## GaAlS3 (Pnma)
r2SCAN shifted to the HSE06 gap results
na(589 nm): 2.40
n (E ∥ b, λ = 589 nm): 2.39
refractive index for 589 nm light polarised parallel to the c-axis: 2.37

## AsSF (P21/m), F on S's site
r2SCAN+rVV10 with HSE06 band edges results
number of singly occupied orbitals in the +1 charge state: 0.00
number of singly occupied orbitals in the 0 charge state: 1
number of singly occupied orbitals in the -1 charge state: 0.00

## Ca6S5Se (C2/m), at 8 GPa
GGA-PBEsol results
εs: 10.3

## Fm-3m Cu(111) on Fd-3m Bi2Ru2O7(111)
r2SCAN+rVV10 results
interfacial work of separation: 1.70 J m-2
minimum interfacial distance: 1.93 angstrom

## TiCuBaSe3 (Cmcm)
r²SCAN results
E_above_hull: 49 meV/atom
E_coh: 4.46 eV per atom
density ρ: 5.77 g/cc

## RbZn2BO3Cl2 (R32), lithium-for-zinc substitution, in the growth that favours it most
r2SCAN with HSE06 band edges results
remark: further charges may be stable
formation energy for EF in the middle of the band gap: 0.53 eV

## BaSrAuSb (F-43m)
r2SCAN+rVV10 and r2SCAN results
effective LO phonon energy ħω_LO: 16 meV

## TaRaO2N (P4/mmm)
r2SCAN+rVV10 results
calculated band gap: 0.69 eV

## (100)-oriented ordered CdTe0.75Se0.25 surface (P-43m), terminated by half a layer of Cd over TeSe, from the bulk band edges
HSE results
conduction band minimum below the vacuum level: 4.17 eV

## LiCu5Al6Te12 (P2221)
r²SCAN results
rigidity modulus: 25 GPa
elastic modulus: 64 GPa

## La4C2N5 (C2/m)
r²SCAN results
unscreened Drude plasma frequency ħω_p: 2.49 eV
minimum Drude plasma frequency over polarization directions: 1.43 eV
lowest plasmon excitation energy: 10.91 eV
solar absorptance at zero transmittance: 71 %
daylight transmittance of a 10 nm film: 61 %
bandwidth of hyperbolic dispersion: 0.14 eV

## CoAgRu6 (P2/m)
PBEsol+DMFT results
largest long-lived d-shell local moment in the paramagnetic state: 1.137 μ_B
largest equal-time local magnetic moment of any d shell: 1.751 μ_B
m*/m_band: 1.994

## Cd3Hg3SeTe5 (Pmm2), neutral Se-on-Hg antisite (site 2 of 3), 24-atom cell, from the pure elements
vdW-DF results
remark: doubtful: it includes the strain energy of another functional's geometry
formation energy E_f: 1.26 eV

## Sc3Si5 on BeTe(110)
r2SCAN with HSE06 band edges results
remark: this method failed a lab check: a barrier's change between two contacts on one III–V crystal; this method failed a lab check: a barrier's change between two nitrides or other such compounds on Si or Ge
n-type Schottky barrier: 1.30 eV
p-type Schottky barrier: 1.10 eV

## V5TaC4 (C2/m)
r²SCAN results
imaginary part of the interband dielectric function at 3 eV: 16
imaginary part of the interband dielectric function at 5 eV: 12

## L10 PdPt
OFR2 results
electronic density of states near the Fermi level (within about 0.2 eV): 1.844 states/eV per atom
Fermi velocity averaged over the Fermi surface: 3.319 10⁵ m/s

## VO5As (Cc)
r²SCAN results
average volume per atom: 12.5 A^3/atom
observed: VO5As (P21/c): volume = 11.92 Å³/atom (298 K, diffraction)

## ordered Mg0.5Zn0.5Se (P3m1)
r2SCAN+rVV10 results
calculated Eg of the non-polar reference phase: 0.54 eV

## hexagonal ZnS(10-10) grown on Bi2O2Se(101)
r2SCAN+rVV10 results
interfacial work of separation: 0.62 J m-2
minimum interfacial distance: 2.42 angstrom
interface dipole potential: 0.99 eV

## Al3Hg3Sb3SO2 (Cm)
AM05 results
remark: doubtful
hole conductivity effective mass (directional harmonic mean): 0.331 m0

## Ac(100) grown on BeO(10-10)
r2SCAN+rVV10 results
remark: this method failed a lab check: work of separation
interfacial work of separation: 0.86 J m-2

## C4H12CuN10O2 (P21/c)
r2SCAN+rVV10 results
Pugh ratio (K/G): 2.04
longitudinal sound velocity: 4.27 km s⁻¹
transverse acoustic velocity: 2.33 km s⁻¹
average elastic wave velocity vm: 2.60 km s⁻¹
Debye temperature: 375 K
minimum lattice thermal conductivity: 1.2 W/mK

## PdHgCs2Cl6 (I4/mmm)
r2SCAN + SOC results
remark: The undoped crystal's own electrons and holes change the coefficient by 10 μV/K or more up to 10¹⁸ per cm³ at 900 K, and the second set's often at heavier doping and lower temperature too. Those values hang on the gap, and on giving electrons and holes the same relaxation time. r2SCAN usually makes a gap too narrow. HSE06 gives these bands a gap of 2.15 eV
undoped a-axis Seebeck coefficient at 600 K: -71 uV/K
undoped a-axis Seebeck coefficient at 900 K: -141 uV/K
thermoelectric power of the undoped crystal parallel to the c axis at 600 K: -70 uV/K
thermoelectric power of the undoped crystal parallel to the c axis at 900 K: 109 uV/K

## (001)-oriented SnGaInO5 surface (P2/m)
r²SCAN results
surface formation energy: 1.13 J m-2